Calculated properties

| formula | space group | method | G (polycrystalline average) [GPa] | Young's modulus of a randomly oriented polycrystal [GPa] | ν (polycrystalline) | elastic stiffness constant C11 [GPa] | elastic stiffness constant C12 [GPa] | elastic stiffness constant C13 [GPa] | expt. |
|---|---|---|---|---|---|---|---|---|---|
| α-Sr3(PO4)2 | R-3m | r2SCAN+D4 | 52.0 | 133 | 0.278 | 164 | 66.7 | 57.2 | - |
| chalcopyrite silver gallium sulfide | - | r2SCAN+D3 | 19.0 | 52.2 | 0.378 | 93.5 | 64.1 | 62.8 | shear modulus 19 GPa, Young's modulus 52 GPa, Poisson's ratio 0.37, C11 86.5 GPa (chalcopyrite), C12 58.4 GPa (chalcopyrite, Brillouin scattering), C13 59.6 GPa (average of published measurements) |
| beta-HfB2O5 | - | rev-vdW-DF2 | 141 | 352 | 0.245 | 400 | 142 | 108 | - |
| skutterudite CeOs4P12 | - | AM05 | 125 | 310 | 0.235 | 368 | 108 | 108 | - |
| half-Heusler titanium cobalt antimonide | - | PBE0 | 89.0 | 226 | 0.272 | 308 | 93.9 | 93.9 | Young's modulus 196 GPa (half-Heusler, polycrystal, spark plasma sintered, PEM) |
| brownmillerite dicalcium ferrite | - | revPBE | 48.1 | 126 | 0.312 | 176 | 80.9 | 75.8 | - |
| hcp cadmium | #194 | AM05 | 26.0 | 67.3 | 0.292 | 129 | 46.8 | 35.9 | shear modulus 23 GPa (static), Young's modulus 49.9 GPa (isotropic), Poisson's ratio 0.3 (293 K, isotropic solid), C11 121 GPa (hexagonal, single crystal, 293 K, isothermal), C12 39.6 GPa (hcp, single crystal, 298 K), C13 39.9 GPa (hexagonal, single crystal, 300 K) |
| B20 cobalt monosilicide | #198 | GGA-PBE | 116 | 296 | 0.276 | 367 | 147 | 147 | C11 354.3 GPa (single crystal, 6.5 K, sound velocities), C12 131.3 GPa (single crystal, 300 K) |
| alpha-hafnium | - | vdW-DF3-opt2 | 54.9 | 142 | 0.293 | 188 | 74.8 | 74.6 | shear modulus 54.2 GPa (hcp, 293 K), Young's modulus 138 GPa (hcp, 294 K), Poisson's ratio 0.26 (293 K), C11 181.1 GPa (single crystal, 300 K), C12 77 GPa (experimental value quoted from Landolt-Börnstein), C13 66.1 GPa (single crystal, 298 K) |
| garnet-type Co3Al2Si3O12 | - | optB88-vdW | 87.4 | 225 | 0.286 | 296 | 114 | 114 | - |
| wurtzite GaN | P63mc | AM05 | 108 | 272 | 0.256 | 344 | 125 | 89.9 | shear modulus 120 GPa (isotropic average), Young's modulus 287 GPa (wurtzite), Poisson's ratio 0.18 (single crystal, 298 K), C11 377 GPa (hexagonal, single crystal), C12 145 GPa (wurtzite), C13 110 GPa (wurtzite, 298 K) |
| B27 iron monoboride | - | RPBE | 138 | 353 | 0.278 | 356 | 224 | 166 | Young's modulus 600 GPa (orthorhombic), Poisson's ratio 0.15 |